DFT results

With r2SCAN+D4, we obtain for B2H6 (diborane) (space group C2/m) a lattice energy of 21.4 kJ mol⁻¹. With MACE-MPA-0+D3(BJ) (machine-learned potential), we obtain for a free-standing 2D crystal of Bi2SeTe2 (two layers, turned 180°, Te over Te) an interlayer binding energy of the bilayer of 0.265 J/m². Calculations on Ca2ScFe2Si3 (space group Cmcm) (double counting: fixed, kelvin: 600) with PBEsol+DMFT at 600 K with a fixed double counting, paramagnetic yield a DMFT gap in the paramagnetic phase of 0.0 eV, a DMFT mass enhancement of 1.7, a Sommerfeld constant per formula unit calculated within DMFT of 35.5 mJ/(mol K²), a maximum single-axis long-lived local moment of the paramagnetic phase from DMFT of 0.9 μ_B and a largest instantaneous local magnetic moment along one axis from DMFT of 1.94 μ_B. With r2SCAN, we obtain for CsO (cesium peroxide) (space group Immm) (+2.4% biaxial strain in the (001) plane, other dimensions held) an average distance from each atom to its closest neighbor of 2.248 angstrom, a min. O–1NN distance of 1.514 angstrom and a longest center-to-vertex distance in the O coordination polyhedron of 1.514 angstrom. Calculations on CsTaSe3 (space group P63mc) with r2SCAN+rVV10 yield a net magnetic moment μ of 0.00 μB per atom. Calculations on a free-standing 2D crystal of Bi4SSeTe4 (space group C2/m) (2 layers) with MACE-MPA-0+D3(BJ) (machine-learned potential) yield a cleavage energy of 0.43 J/m². In the lab, LuAgSe2 (orthorhombic, AgErSe2 type, P212121) shows a density of 7.64 g/cm³ (X-ray density). Calculations on LuAgSe2 (space group I4_1md) with r2SCAN+rVV10 yield a density ρ of 7.88 g/cm^3, an energy relative to the most stable decomposition products of 34 meV atom⁻¹ and a cohesive energy (E_coh) of 4.61 eV per atom. As measured, unstrained Nb3Sn (Pm-3n) has a volume of 18.33 Å³/atom (diffraction). Calculations on A15 Nb3Sn (space group Pm-3n) (+1% biaxial strain in the (001) plane) with PET-OMAD-S (machine-learned potential) yield an atomic volume of 18.4 Å3/atom. Calculations on hcp hafnium (space group P6_3/mmc) with PW91 yield a c-axis resistivity–mean free path product of 11.72 10⁻¹⁶ Ω m². In experiments on NaAlSiO4 (carnegieite), the refractive index is 1.51 (at 589 nm, single value for birefringent crystal) and the size of the birefringence is 0.004 (single crystal, at 589 nm). With HSE06, on the structure from r2SCAN+rVV10, of the electrons alone, at long wavelengths, we obtain for orthorhombic carnegieite NaAlSiO4 a HSE06 refractive index of 1.513 and a Δn (HSE06) of 0.003. With PBE, we obtain for DyPtAuIn (space group P4/nmm) (remark: 4f levels left out) a theoretical Eg of 0.00 eV. With PBE, we obtain for Tl2CrO4 (space group Fddd) a net magnetic moment μ of 0.00 μB per atom. With rev-vdW-DF2, we obtain for B2 AuZn (space group Pm-3m) (remark: without LO-TO splitting) an ω_max(Γ) of 135 cm⁻¹. Calculations on La2FeAs4 (space group Fmm2) (double counting: fixed, kelvin: 600) with PBEsol+DMFT at 600 K with a fixed double counting, paramagnetic yield a DMFT gap in the paramagnetic phase of 0.0 eV, a DMFT mass enhancement of 3.5, a Sommerfeld constant per formula unit calculated within DMFT of 42.6 mJ/(mol K²), a maximum single-axis long-lived local moment of the paramagnetic phase from DMFT of 2.0 μ_B and a largest instantaneous local magnetic moment along one axis from DMFT of 2.39 μ_B. With LDA, we obtain for TaTe2 (space group R-3m) a D(E) averaged from about 0.2 eV below to about 0.2 eV above EF of 0.651 states/eV per atom and a mean Fermi velocity ⟨vF⟩ of 4.934 10⁵ m/s. Calculations on Cs2Si2S5 (space group I-42m) with r2SCAN yield a r2SCAN-calculated ε_inf of 3.51. Calculations on CsKAu2Cl6 (space group Cm) with HSEsol yield an atomic volume of 30.2 Å3/atom. With Tersoff (force field), we obtain for 2H-SiC (space group P63mc) (+1.6% biaxial strain in the (0001) plane, other dimensions held) a strain energy of 9.700 meV atom⁻¹ and a mean in-plane stress (negative in compression) of 9.062 GPa. With PBE, we obtain for K2SO4 (space group C2/m) a net magnetic moment μ of 0.00 μB per atom. Calculations on AcVO4 (space group I4_1/amd) with HSE06 yield a theoretical smallest direct gap of 4.74 eV. Calculations on the (11-20) facet of ScGaN2 (space group P3m1) (5.0 Å film) with PBEsol yield a surface electron affinity of 2.91 eV. With r2SCAN+rVV10, we obtain for HgIn3Sb3Te (space group R3m) a heat of formation of -0.20 eV per atom. Calculations on CsAc2CuSe6 (space group C2/m) with r2SCAN+rVV10 yield a theoretical Eg of 0.81 eV. As measured, LaAlO3 (perovskite, R-3c) has a band gap of 5.6 eV. Calculations on LaAlO3 (space group P-6m2) with HSE03 yield a theoretical lowest direct bandgap of 3.325 eV. With r2SCAN+rVV10, we obtain for Ba2Bi2Se2S3 (space group Amm2) a density ρ of 5.90 g/cm^3, an energy relative to the most stable decomposition products of 86 meV atom⁻¹ and a cohesive energy (E_coh) of 3.97 eV per atom. With PBEsol+DMFT at 600 K, we obtain for CoSeO4·H2O (space group C2/c) a smaller of the magnetic-ion shares of the valence and conduction band edge states in DMFT, taken as 0 when no gap exists or a wide band sets it of 24 % and a DMFT average long-lived local moment per Co atom of 2.9 μ_B. Calculations on Zr2BiAs3S12 (space group Pm) with r2SCAN+rVV10 (remark: doubtful: it includes the strain energy of another functional's geometry) yield a heat of formation of -0.56 eV per atom. Calculations on BaSrHfGeO6 (space group F-43m) with HSE06 yield a theoretical smallest direct gap of 6.25 eV, a density ρ of 7.50 g/cm^3 and an energy relative to the most stable decomposition products of 61 meV atom⁻¹. With PBEsol, we obtain for InGa2AlP4 (space group P-4m2) an elastic constant C13 of 60.03 GPa, an elastic constant C33 of 122.0 GPa, an elastic constant C44 of 57.30 GPa, a Voigt-Reuss-Hill Poisson ratio ν_VRH of 0.265, a Vickers hardness HV from an empirical formula of 6.747 GPa and a polycrystalline longitudinal sound velocity of 5.971 km s⁻¹. Calculations on FeOCl-type zirconium nitride chloride with rev-vdW-DF2 yield a net magnetic moment μ of 0.00 μB per atom. Calculations on a free-standing 2D crystal of InSbTe3 (space group R3m) (2 layers) with PBE+D3(BJ) yield a cleavage energy of 0.49 J/m². With r2SCAN, we obtain for Cr3Ga (space group Pm-3n) a net magnetic moment μ of 0.00 μB per atom.